GGA-PBEsol predicts that La2NiP2 (space group I4/mmm) (-1.5% biaxial strain in the (100) plane) has a minimum optical phonon frequency ω_min at the Γ point (imaginary modes negative) of 53.81 cm⁻¹.

r2SCAN+U gives monoclinic SnCrLi₄O₆ (space group No. 5) a 300 K effective density of valence-band states N_V of 2.5e+20 per cm³, a separation of the two highest valence bands in the VBM spin channel of 0.14 eV and a splitting between the highest spin-up and highest spin-down valence states of 0.74 eV.

GGA-PBEsol gives tetragonal Fe₃CrHf₄ (space group No. 123) a N(E) within ~0.2 eV of E_F of 0.644 states/eV per atom, a degree of spin polarisation around E_F of -43.91 % and a largest on-site spin moment of 1.334 Bohr magnetons.

HSE predicts that hexagonal In₃Cu₂Y₃ (space group No. 189) has a volume per atom of 23.2 Å3/atom.

GGA-PBEsol gives Pb replacing Pd (Pb(Pd)) in cubic Al₂Pd (space group No. 225) (1 in 16) (remark: doubtful) a N(E) within ~0.4 eV of E_F of 0.341 states/eV per atom.

r²SCAN gives the (010) surface of InVO4 (space group Cmcm) (ending in half a plane of In over 2 O) a surface formation energy of 0.87 J/m^2.

r²SCAN predicts that PbTa2V2O11 (space group R-3m) (remark: has imaginary modes) has an ε_inf of 4.50, an index of refraction of 2.12, an optical anisotropy Δn of 0.094, a sub-gap reflectivity R of 0.129, an electronic polarizability volume of 31.0 Å³ per formula unit and a max. polar LO freq. of 1055 cm⁻¹.

r²SCAN predicts that cubic SnAgSr₂ (space group No. 225) has a wavelength of the dip in R(λ) of 560 nm and a dip reflectivity R_dip of 42 %.

rVV10 predicts that trigonal VReS₃Te (space group No. 156) has a minimum optical phonon frequency ω_min at the Γ point (imaginary modes negative) of 22.21 cm⁻¹.

r2SCAN+rVV10 gives triclinic C₂₁H₂₅NO₆ (space group No. 1) a H–N nearest-neighbor distance of 1.02 Å, a C–H nearest-neighbor distance of 1.08 Å, a C–O nearest-neighbor distance of 1.21 Å and a closest C–C contact distance of 1.37 Å.

r2SCAN+rVV10 gives zinc-blende ZnO a volume per atom of 11.7 Å3/atom. When ZnO (P63mc) is measured, the volume is 11.90 Å³/atom (293 K, diffraction).

PBEsol+DMFT gives tetragonal Al₄PtNiCo₄Ir₂Ti₄ (space group No. 121) a long-time d-shell moment in the paramagnet (maximum over sites) of 0.758 Bohr magnetons, a maximum instantaneous local moment of a d shell of 1.561 Bohr magnetons and an effective mass enhancement of 2.091.